crystal & symmetry & case & method & remark & result & experiment \\
\hline
RhLa2Ge2 & #12 & - & r2SCAN & - & optical dielectric constant (real part, 633 nm) 5.0; imaginary relative permittivity (2nk) at 633 nm 16 & - \\
GdV6Sn6 & P6/mmm & - & r2SCAN & - & pressure coefficient of the highest-frequency mode 5.2 cm-1/GPa; mode Grüneisen parameter of the highest-frequency phonon 1.61; minimum phonon Gruneisen parameter with a low-frequency cutoff of 50 cm-1 0.9; elastic bulk modulus 87 GPa & - \\
CaBa2C6O6N6 (01-15) surface & #148 & top layer O, then O and N & r2SCAN & - & energy of occupied surface states above the valence band maximum 0.52 eV; mean of the two principal surface stresses (tension positive) 0.2 N/m & - \\
Ti2Pd3Cu2 & C2/m & - & r2SCAN & - & Ti-3d N(EF) per eV per Ti atom 1.04; Pd-4d N(EF) per eV per Pd atom 0.14; Cu-3d N(EF) per eV per Cu atom 0.13 & - \\
CdSrK2F6 & #14 & - & HSE06 & - & calculated minimum direct energy gap 7.29 eV; calculated band gap including spin-orbit coupling 7.00 eV & - \\
rhombohedral Al2O3 (01-12)/cubic Sc2O3 (100) stack & - & - & r2SCAN+rVV10 & - & work of separation 1.57 J/m^2; shortest nearest-neighbor distance across the interface 1.76 Å; interface dipole Δ 0.657 eV & - \\
NbCoBaO5 & #15 & - & r2SCAN+U & - & average Bader volume of Ba 23.2 Å³; average Bader volume of Co 10.2 Å³; average Bader volume of Nb 9.0 Å³; average Bader volume of O 14.6 Å³ & - \\
AuPd3La3 & #12 & - & r2SCAN & - & calculated band-gap energy 0.0 eV & - \\
AlCu4Mg & #216 & - & r2SCAN & - & calculated band-gap energy 0.0 eV & - \\
LiBiO3 & Pccn & - & r2SCANh & - & high-frequency relative permittivity 5.03; wavenumber of the lowest optical phonon at the Γ point 51 cm-1; highest zone-centre phonon wavenumber with the longitudinal-optical (LO) correction 692 cm-1 & - \\
rhombohedral AlF3 (10-14)/tetragonal InGaP2 (100) [zincblende (110)] stack & - & - & r2SCAN+rVV10 & - & work of separation 0.668 J/m^2; shortest nearest-neighbor distance across the interface 2.04 Å; interface dipole Δ 1.72 eV & - \\
KCuCrF6 & Pnma & - & r2SCAN+U & - & atomic volume 13 A^3/atom & KCuCrF6 (P21/c): volume = 13.50 Å³/atom (diffraction) \\
orthorhombic PdSi (011)/cubic GaP (100) & - & - & r2SCAN+rVV10 with HSE06 band edges & this method failed a lab check: a barrier's change between two metals on one substrate & Schottky barrier Φn 1.20 eV; Schottky barrier Φp 1.01 eV & - \\
sulfur (S) & #63 & - & r2SCAN & - & electron band mass 0.38 m0 & - \\
Ba8AsP3I4 & #166 & - & r2SCAN+rVV10 & - & atomic volume 40 A^3/atom & - \\
zircon-type ZrSiO4 & - & zirconium self-interstitial (Zr_i) & r2SCAN with HSE06 band edges & - & (4+/3+) charge transition level above the VBM 2.77 eV; (4+/3+) charge transition level below the CBM 3.67 eV; (3+/2+) charge transition level above the VBM 3.67 eV; (3+/2+) charge transition level below the CBM 2.77 eV; (2+/1+) charge transition level above the VBM 4.65 eV; (2+/1+) charge transition level below the CBM 1.79 eV & - \\
NbTa2 & #164 & - & r2SCAN & - & optical dielectric constant (real part, 633 nm) -3.9; imaginary relative permittivity (2nk) at 633 nm 9.6 & - \\
ScLiZnAl & F-43m & - & rSCAN & - & formation enthalpy -0.3 eV/atom & - \\
CaNbO3 & Pnma & (121) surface & r2SCAN & - & specific surface energy 1.4 J/m^2 & - \\
tricopper antimonide (Cu3Sb) & #63 & - & r2SCAN & - & theoretical density 8.70 g/cm³; energy relative to competing phases 39 meV atom⁻¹; E_coh 3.52 eV/atom; total DOS at the Fermi energy 0.34 per eV per atom & - \\
RuAcPN & #129 & - & r2SCAN & - & distance between the nearest phosphorus and nitrogen atoms 1.72 Å; distance between the nearest ruthenium and phosphorus atoms 2.34 Å; distance between the nearest actinium and nitrogen atoms 2.62 Å & - \\
CaGeN2 & #33 & - & r2SCAN shifted to the HSE06 gap & - & direct optical absorption onset E_onset at 1 μm⁻¹ 4.28 eV; calculated E_onset − Eg 0.04 eV; direct optical absorption onset E_onset at 10 μm⁻¹ 5.05 eV; α_dir(589 nm) 0.00 per μm; ideal PCE at 0.5 μm absorber thickness (direct transitions only) 0.0 % & - \\
Sc2Te3 & C2/m & (010) surface, ending in ScTe2 over Sc2Te2, from the bulk band edges & r2SCAN+rVV10 & - & VBM depth below vacuum 4.8 eV & - \\
CaTe & F-43m & - & HSE06 & - & calculated Eg^dir 3.887 eV & - \\